zinc-blende AlAs (F-43m): calculated and measured properties

Heat capacity at 300 K. Calculations give 44 J/(K mol AlAs) with r2SCAN, quasi-harmonic to first order, at constant pressure, with the electrons' part, if any, 44.48 J/(K mol AlAs) with DFT-PBE, 44.38 J/(K mol AlAs) with PET-OMAD-S (machine-learned potential), 44 J/(K mol AlAs) with first-order quasi-harmonic phonons in HSE06 (with r2SCAN's k-mesh correction), 44.22 J/(K mol AlAs) with DFT-PBEsol, 43.8 J/(K mol AlAs) with a learned potential, quasi-harmonic to first order, at constant pressure, without any electrons' part, on a structure that the potential relaxed and DFT didn't, 44.04 J/(K mol AlAs) with DFT (LDA), 43.98 J/(K mol AlAs) with DFT-r2SCAN and 44 J/(K mol AlAs) with r2SCAN+rVV10, quasi-harmonic to first order, at constant pressure, with the electrons' part, if any. In the lab it is 45.8 J/(mol K) (heat capacity, 300 K), 10.95 cal/(mol K) (heat capacity, 298 K) and 46 J/(mol K) (heat capacity, single crystal).

C11. Calculations give 108.4 GPa with PET-OMat-S+D3(BJ) (machine-learned potential), 112 GPa with DFT (LDA), 117 GPa with PBE0, 116 GPa with DFT-HSE06, 101 GPa with rVV10, 107 GPa with AM05, 107.8 GPa with DFT-PBEsol, 103.9 GPa with PET-MAD-S 1.6 (machine-learned potential), 114 GPa with OFR2, 100 GPa with RPBE, 117.5 GPa with DFT-r2SCAN, 117 GPa with LAK, 124 GPa with r2SCAN0 and 103.9 GPa with DFT-PBE. Measurements give 119.3 GPa (zinc blende, 300 K), 119.9 GPa (zincblende) and 119 GPa (zincblende, 298 K).

C44. Calculations give 54 GPa with revPBE+D3, 51.11 GPa with DFT-PBE, 57.7 GPa with PBE0, 51.86 GPa with PET-OMat-S+D3(BJ) (machine-learned potential), 53.55 GPa with DFT (LDA), 51.27 GPa with DFT-PBEsol, 57.5 GPa with DFT-HSE06, 51.61 GPa with PW91, 59.1 GPa with HSE06+D3, 48.15 GPa with PET-OMAD-S (machine-learned potential), 51.51 GPa with optB86b-vdW, 58.2 GPa with SCAN, 53.5 GPa with optB88-vdW and 53.12 GPa with TPSS. In the lab it is 59.4 GPa (cubic, 298 K), 57.2 GPa (zinc blende, 300 K) and 59.5 GPa (zinc blende, 300 K).

Electron mobility at 300 K. Calculations give 460.9 cm²/(V s) with PBEsol on HSE06 bands + spin-orbit coupling. Measurements give 180 cm²/(V s) (cubic, 300 K).

Cohesive energy. Calculations give 3.9 eV/atom with AFQMC on cohesion (with the RPA's size correction), 3.86 eV/atom with DFT-r2SCAN, 3.69 eV/atom with DFT-PBE, 4.01 eV/atom with r2SCAN+rVV10, 3.82 eV/atom with diffusion Monte Carlo, on the r2SCAN structure, 3.9 eV/atom with AFQMC, on the r2SCAN structure, 3.83 eV/atom with diffusion Monte Carlo on cohesion (with LDA's fixed nodes), 3.885 eV/atom with AFQMC and 3.69 eV/atom with RPA, on the r2SCAN structure. Experiment gives 3.82 eV per atom (with the zero-point energy taken out).

Grüneisen parameter at 300 K. Calculations give 0.529 with DFT-PBEsol, 0.63 with r2SCAN, quasi-harmonic to first order, 0.622 with DFT-r2SCAN, 0.492 with PET-OMAD-S (machine-learned potential), 0.614 with DFT-PBE, 0.6 with a learned potential, quasi-harmonic to first order, on a structure that the potential relaxed and DFT didn't, 0.57 with first-order quasi-harmonic phonons in HSE06 (with r2SCAN's k-mesh correction), 0.61 with r2SCAN+rVV10, quasi-harmonic to first order and 0.524 with DFT (LDA). In the lab it is 0.66 (high-temperature value, thermal expansion).

Volume. Calculations give 24.04 Å³/atom with RPBE, 22.3 Å³/atom with PBEsol+D3(BJ)-ATM, 23.56 Å³/atom with DFT-PBE, 22.76 Å³/atom with MACE-MPA-0+D3(BJ) (machine-learned potential), 22.66 Å³/atom with r2SCAN+D4, 22.64 Å³/atom with r2SCAN+D3(BJ), 22.92 Å³/atom with DFT-PBEsol, 23.65 Å³/atom with BEEF-vdW, 22.96 Å³/atom with DFT-HSE06, 22.38 Å³/atom with DFT (LDA), 22.92 Å³/atom with PBE0, 22.87 Å³/atom with DFT-r2SCAN, 23.35 Å³/atom with PBE+rVV10L and 22.71 Å³/atom with OFR2. Measurements give 22.67 Å³/atom (diffraction).

Bulk modulus. Calculations give 69.86 GPa with optB86b-vdW, 76.3 GPa with PBE0, 71.17 GPa with RPBE+D3, 82 GPa with HSE06+D3, 75.6 GPa with DFT-HSE06, 67.45 GPa with PET-OMAD-S (machine-learned potential), 85.62 GPa with MACE-MPA-0 (machine-learned potential), 73.06 GPa with PET-OMat-S+D3(BJ) (machine-learned potential), 72.6 GPa with LAK, 72.27 GPa with DFT-PBEsol, 75.35 GPa with DFT (LDA), 91.24 GPa with MACE-MPA-0+D3(BJ) (machine-learned potential), 67.33 GPa with DFT-PBE and 70.7 GPa with AM05. Measurements give 77.9 GPa (zincblende), 74 GPa (X-ray diffraction in a diamond anvil cell) and 77 GPa (zincblende).

Highest zone-center phonon (calculated without LO-TO splitting). Calculations give 346 cm⁻¹ with DFT-PBE, 182.5 cm⁻¹ with CHGNet 0.3.0 (machine-learned potential), 357.7 cm⁻¹ with DFT-r2SCAN, 361 cm⁻¹ with DFT-HSE06, 349.5 cm⁻¹ with PET-OMAD-S (machine-learned potential), 359.9 cm⁻¹ with DFT (LDA), 347.2 cm⁻¹ with PET-OMat-S (machine-learned potential), 367 cm⁻¹ with revPBE+D3, 329 cm⁻¹ with vdW-DF2, 353.4 cm⁻¹ with DFT-PBEsol, 361 cm⁻¹ with SCAN, 348.6 cm⁻¹ with TPSS, 362 cm⁻¹ with PBE0 and 356 cm⁻¹ with OFR2. Experiment gives 363 cm⁻¹ (zinc blende, Raman).

Band gap. Calculations give 2.34 eV with GW (G0W0 from HSE06), 1.95 eV with HSE03, 1.80 eV with r2SCAN+D4, 2.45 eV with GW (G0W0 from r2SCAN), 2.84 eV with PBE0, 1.55 eV with RPBE+D3, 1.81 eV with DFT-r2SCAN, 2.12 eV with DFT-HSE06, 2.04 eV with HSEsol, 2.18 eV with mBJ, 2.15 eV with DD-RSH-CAM, 1.36 eV with DFT (LDA), 2.04 eV with GW (G0W0 from PBE) and 1.50 eV with DFT-PBE. Experiment gives 2.15 eV (zincblende, 300 K, indirect).